DFT results

Crystal; Space group; System; experiment; Theory; Remark; Result
ZrTa2C3; No. 139; -; -; r²SCAN; -; volume 11.7 Å³ per atom
Ta2V4O9; No. 165; -; -; HSE; -; computed least direct gap 2.29 eV
CrTaMoO6; No. 15; -; -; r2SCAN+U; -; "quadrupole coupling size (Ta) 852 MHz; highest NQR line (Ta) 180 MHz; field gradient Vzz (Mo) 10.7 ×10²¹ V/m²; field gradient's asymmetry (Mo) 0.94; quadrupole coupling size (Mo) 5.71 MHz; highest NQR line (Mo) 1.53 MHz"
wolframite-type scandium tantalate; No. 13; (110) slab, 11.0 Å thick film; -; HSE; -; "mean distance to the nearest neighbour 1.904 Å; distance between the film's outermost nuclei 9.710 Å; shortest distance between two atoms 1.845 Å"
LiTl2NpSe4; P2/m; -; -; r2SCAN+rVV10; -; "computed least direct gap 0.64 eV; computed band gap with spin-orbit coupling 0.36 eV"
Ca3La2Au4; P21/c; -; -; r²SCAN; -; "mean Bader charge (Ca) 1.35 e; mean Bader charge (La) 1.44 e; mean Bader charge (Au) -1.73 e"
hexagonal Li2O2; P63/mmc; self-trapped hole; -; r²SCAN; -; "trapping energy 0.83 eV; level above valence band 2.21 eV; distortion energy 1.38 eV; hopping barrier 0.18 eV"
YAsTe; Pnma; at 600 K; -; r2SCAN+rVV10; -; "frequency below which heat is carried in 100 nm grains (50%) 69 cm-1; frequency below which heat is carried in 100 nm grains (90%) 132 cm-1"
Hf4NiAl; I422; -; -; MACE-MPA-0 (machine-learned potential); -; formation energy -0.28 eV per atom
wurtzite boron nitride; -; -; "BN (hexagonal layered (hBN), P63/mmc): size of the birefringence = 0.9 (single crystal, at 250 nm, optically negative, imaging spectroscopic ellipsometry); BN (phase not stated): electronic permittivity = 4.5; BN (zincblende, F-43m): refractive index = 2.117 (visible range)"; r2SCAN+D4; -; "lowest optical phonon at the zone centre (negative if imaginary) 488.1 cm⁻¹; mean electronic relative permittivity 4.457; long-wavelength refractive index (mean over directions) 2.111; birefringence (extraordinary less ordinary index) 0.036"
NaBiSn2Br8; P2/m; -; -; r2SCAN+rVV10; -; "quadrupole coupling size (Bi) 59.0 MHz; highest NQR line (Bi) 9.83 MHz; field gradient Vzz (Sn) -3.53 ×10²¹ V/m²; field gradient's asymmetry (Sn) 0.64"
Zr3CuAu2Ga3Sn3; No. 2; (010) biaxial strain, ε = -2%; -; GGA-PBEsol; -; lowest optical phonon at the zone centre (negative if imaginary) 38.50 cm⁻¹
Li2PdCl5; No. 63; -; -; r2SCAN+rVV10; -; "reflectance (450 nm) 21 %; reflectance (550 nm) 28 %; reflectance (633 nm) 37 %; reflectance (650 nm) 38 %"
NbNi6Sn; No. 123; -; -; r²SCAN; -; volume 12.3 Å³ per atom
Cu3ZnW4O16; No. 1; -; -; r2SCAN+U; -; "mean Bader charge (Cu) 1.34 e; mean Bader charge (Zn) 1.45 e; mean Bader charge (W) 3.17 e; mean Bader charge (O) -1.13 e"
La2SbS; No. 164; -; -; r2SCAN+rVV10; -; states at Fermi level with spin-orbit coupling 0.43 per eV per atom
Ti2Co2Au; P4/mbm; -; -; r²SCAN; -; resistivity times mean free path along worst axis 21.1 ×10⁻¹⁶ Ω m²
Ti3Ni4Zn2; No. 164; -; -; r²SCAN; -; "wavelength (dip in reflectance) 690 nm; reflectance (dip in reflectance) 49 %"
TaW2Mo; No. 47; -; -; r²SCAN; -; formation energy -0.11 eV per atom
interstitial H at the TiN(001)/Si(001) interface; -; areal density 1.35 × 10¹⁴ cm⁻²; -; HSE; "the contact is strongly strained; an idealized interface; the same calculation in r2SCAN failed its lab check"; "segregation energy (from the interior of Si) -1.99 eV; segregation energy (from the interior of TiN) -2.32 eV; partition energy (inside TiN less inside Si) 0.33 eV"
TlAsSe2; No. 160; -; -; LDA; without LO-TO splitting; highest zone-center phonon 211 cm⁻¹
Ta6Mo3Fe; No. 11; -; -; r²SCAN; -; "mean Bader basin volume (Ta) 16.1 Å³; mean Bader basin volume (Mo) 17.8 Å³; mean Bader basin volume (Fe) 15.0 Å³"
gold(I) chloride; No. 141; n-type carriers; -; r2SCAN+SOC; -; "Seebeck coefficient at 600 K (doping 1e+18 per cm³) -363 μV/K; Seebeck coefficient at 600 K (doping 1e+19 per cm³) -179 μV/K; Seebeck coefficient at 600 K (doping 1e+20 per cm³) -63 μV/K"
γ-calcium orthogermanate; -; n-type carriers; -; r2SCAN+SOC; -; "Seebeck coefficient at 300 K (doping 1e+18 per cm³) -396 μV/K; Seebeck coefficient at 300 K (doping 1e+19 per cm³) -206 μV/K; Seebeck coefficient at 300 K (doping 1e+20 per cm³) -64 μV/K"
ZrFeH; Pmma; -; -; rVV10; -; lowest optical phonon at the zone centre (negative if imaginary) 131.9 cm⁻¹
Ti6CoBi2; No. 189; -; -; GGA-PBEsol; -; "shear modulus 61 GPa; Young's modulus 155 GPa"
SrZnSi; No. 194; -; -; GGA-PBEsol; -; volume 23.1 Å³ per atom
Tl2MnSnTe4; No. 121; -; -; r2SCAN+rVV10, harmonic; -; "lowest optical phonon at Γ (negative if imaginary) by r2SCAN 25 cm⁻¹; highest phonon at Γ without the LO shift by r2SCAN 203 cm⁻¹; lowest phonon among the waves that double the cell (negative if imaginary) by r2SCAN 18 cm⁻¹; most imaginary phonon (negative, or 0 if there is none) by r2SCAN 0 cm⁻¹; top of the phonon spectrum by r2SCAN 204 cm⁻¹; mean phonon frequency by r2SCAN 87 cm⁻¹"
C4H11N9O8; No. 2; -; -; r2SCAN+SOC; -; "valence spin splitting 0.00 meV; valence spin splitting coefficient α 0.00 eV Å; conduction spin splitting 0.00 meV; conduction spin splitting coefficient α 0.00 eV Å"
gadolinium oxyorthosilicate; No. 15; -; Gd2SiO5 (P21/c): density = 6.7 g/cm³; r²SCAN; -; "energy above hull 0.0 meV/atom; cohesive energy 6.94 eV/atom; density 6.32 g/cm³"
tantalum hemicarbide; No. 164; -; "Ta2C (hexagonal): cohesive energy = 8.58 eV per atom (atomization energy from thermochemical data at 298 K); TaC0.50 (alloy, β (hexagonal Ta2C)): density = 15.05 g/cm³"; r²SCAN; -; "density 14.91 g/cm³; energy above competing phases 87 meV/atom; cohesive energy 8.45 eV/atom; states at Fermi level 0.31 per eV per atom"
PbCuOsO5; No. 15; -; -; r2SCAN+U; -; computed band gap with spin-orbit coupling 0.00 eV